Calculated properties

Within AM05, cubic GaV4Se8 is found to have a mean atomic volume of 19.3 Å^3/atom. As measured, it has a volume of 20.02 Å³/atom (diffraction).

Li2TlMnCl8 in P-1, No. 2 was studied in r²SCAN+U, where its effective mass of electrons in the [1−10] direction equals 0.52 m0, its electron effective mass at 4° from [11−1] equals 17 m0 and its electron effective mass at 8° from [111] equals 37 m0.

LaMgRh2Ga2 in P-3m1, No. 164 was studied in r²SCAN, where its EFG Vzz (La) equals -3.59 ×10²¹ V/m², its EFG asymmetry parameter η at the La site equals 0.00, its La quadrupolar coupling constant CQ (absolute value) equals 17.9 MHz, its highest NQR transition frequency for La equals 3.84 MHz, its EFG Vzz (Mg) equals 1.70 ×10²¹ V/m² and its EFG asymmetry parameter η at the Mg site equals 0.00.

Within r²SCAN, Hf3CoRhCuAl3 in P-6 is found to have a magnetic moment per atom of 0.05 μB/atom.

Within r²SCAN, Y4P3Te in P63/mmc, No. 194 is found to have a density of states at the Fermi energy of 0.19 per eV per atom.

C15 HfNi2 was studied in mBEEF, where its near-Fermi-level density of states (DOS, window half-width ≈ 0.2 eV) equals 0.561 states/eV per atom.

Tl2Te3 in Cc, No. 9 was studied in r²SCAN, where its ρ equals 7.18 g/cm^3, its energy relative to competing phases equals 32 meV/atom and its E_coh equals 2.40 eV/atom. In the lab, it shows a density of 7.988 g/cm³ (monoclinic, X-ray density, X-ray diffraction).

The 193Ir Mössbauer spectrum of MnIrS3 in R-3, No. 148 was studied in r²SCAN, where its Ir isomer shift relative to Ir metal equals -0.64 mm/s.

Within PET-OMat-S (machine-learned potential), Zn2PBr in I-42d, No. 122 (-0.5% strain applied along the [001] axis) is found to have a mean atomic volume of 24.4 Å^3/atom.

Interstitial O in TlCd(NO2)3 in R3, No. 146 (in equilibrium with the host's decomposition products) was studied in r²SCAN with HSE06 band edges, where its formation energy with the Fermi level at midgap equals 1.49 eV.

TlUO3 in Pm-3m, No. 221 was studied in r²SCAN+U, where its energy separation to the next valence band of the same spin equals 0.88 eV.

Within r²SCAN, TlH2F3 in C2/c, No. 15 is found to have a formation enthalpy of -1.79 eV/atom.

Within r²SCAN, SrRhGa2 in Pnma, No. 62 is found to have an EFG Vzz (Ga) of 9.51 ×10²¹ V/m², an EFG asymmetry parameter η at the Ga site of 0.51, a Ga quadrupolar coupling constant CQ (absolute value) of 39.3 MHz and a highest NQR transition frequency for Ga of 20.5 MHz.

Hf3ScTi4As4 in I4mm, No. 107 was studied in MACE-MPA-0 (machine-learned potential), where its lowest optical-branch frequency at the BZ center (negative for an imaginary mode) equals 78.87 cm⁻¹.

Within an optimally tuned hybrid (PBE-based, with a spin-orbit correction), LaY2Si6N11 in P4bm, No. 100 is found to have a computed energy difference ΔEg between the smallest direct and fundamental band gaps using the optimally tuned (OT) hybrid of 0.00 eV.

Within HSE, TlCeIn2I6 in R3 is found to have a size of the largest magnetic moment inside any cerium atomic sphere of 1.01 Bohr magnetons.